Computed values

* 211 MAX phase vanadium aluminum carbide, pressure: 12 GPa: r2SCAN average DOS within approximately ±0.2 eV of the Fermi level 0.492 states/eV per atom
* NaCl-type lanthanum antimonide: PBEsol mean atomic volume 33.6 Å³/atom [measured: volume 34.35 Å³/atom (diffraction)]
* ZnFe2Na4P4 (I-42m): r2SCAN ρ 3.13 g cm⁻³, E_hull (compound itself excluded from the hull) 100 meV/atom, cohesive energy 3.01 eV per atom
* MgCdZn2S4 (Cm): PBEsol ε(0) 8.6
* BePt2Li (Fm-3m): r2SCAN ρ 14.51 g cm⁻³, cohesive energy 4.91 eV per atom, Fermi-level density of states 0.22 per eV per atom
* CsPH2 (Amm2): r2SCAN ion-clamped dielectric constant (r²SCAN) 3.52
* AlMn4V2As (P4/mmm), double counting: fixed, kelvin: 600: PBEsol+DMFT at 600 K with a fixed double counting, paramagnetic band gap of the paramagnetic state from DMFT 0.0 eV, effective mass enhancement from dynamical mean-field theory 2.4, coefficient of the T-linear electronic heat capacity per formula unit in DMFT 53.4 mJ/(mol K²), largest persistent on-site moment along one axis in the paramagnetic DMFT solution 1.2 Bohr magnetons, largest instantaneous local magnetic moment along one axis from DMFT 2.37 Bohr magnetons
* PtTe (R-3m): PBE ρ 11.19 g cm⁻³, E_hull (compound itself excluded from the hull) -12 meV/atom, cohesive energy 4.31 eV per atom, Fermi-level density of states 0.48 per eV per atom
* Rh4Ru2Y7Cl2 (I4/mmm), wavelength: 633, thickness: 10: r2SCAN+rVV10, for the best-conducting or the mean polarisation energy of the lowest-lying plasmon mode for the most conducting or the mean polarization 10.63 eV
* Hf2Ge (I4/mcm), pressure: 3 GPa: PW91 average DOS within approximately ±0.2 eV of the Fermi level 0.386 states/eV per atom
* Al2Tc3MoB4 (Amm2), wavelength: 633, thickness: 10: r2SCAN, from the optical spectrum free-carrier plasma energy 3.14 eV
* LiNi2Ga3 (P-3m1): r2SCAN direction-averaged CLTE at 300 K (full QHA with r2SCAN) 21.8 ppm/°C, fraction of the positive thermal expansion cancelled by negative-Grüneisen phonons at 300 K (r2SCAN) 0.0 %
* SnGeSb2Te5 (Cm), neutral Te interstitial, 36-atom cell, from the pure elements: PBEsol (remark: doubtful) formation enthalpy 0.51 eV
* rutile titania (P42/mnm): PBEsol ε_∞ (isotropic average) 7.957, direction-averaged n(0) 2.821 [measured: electronic permittivity 7.37 (rutile, weighted mean over directions), refractive index 2.71 (rutile, average)]
* CoF2 (P42/mnm): r2SCAN+U magnetic moment 0.00 Bohr magnetons per atom
* alpha-zirconium (P63/mmc): MACE-MPA-0 (machine-learned potential) mean atomic volume 23.5 Å³/atom [measured: volume 23.28 Å³/atom (diffraction)]
* AlCuHf2 (P4/mmm): r2SCAN ΔE_f -0.25 eV per atom
* Rb6(As2O7)(ClO4)2 (R-3m): r2SCAN+rVV10 magnetic moment 0.00 Bohr magnetons per atom
* NiAs-type rhodium monotelluride: PET-OMAD-S (machine-learned potential) mean atomic volume 19.7 Å³/atom [measured: volume 19.51 Å³/atom (diffraction)]
* hcp Hf (P63/mmc), +1.5% shear strain between [0001] and [11-20]: PBEsol mean nearest-neighbour distance 3.076 Å, smallest first-neighbour distance of hafnium 3.076 Å, distance from Hf to its farthest first-shell neighbor 3.160 Å
* InGa3TeSe3 (P3m1), -1.5% biaxial strain in the (0001) plane: r2SCAN+rVV10 lowest optical-branch frequency at the BZ center (negative for an imaginary mode) 17.51 1/cm
* TiPrO2N (P212121): r2SCAN+rVV10 mean atomic volume 12.1 Å³/atom
* La2O(CN2)2 (C2/c): DD-r2SCANH with spin-orbit coupling calculated band-gap energy 5.39 eV
* caesium niobate (CsNbO3) (P4mm): r2SCAN+rVV10 ρ 5.14 g cm⁻³, cohesive energy 5.95 eV per atom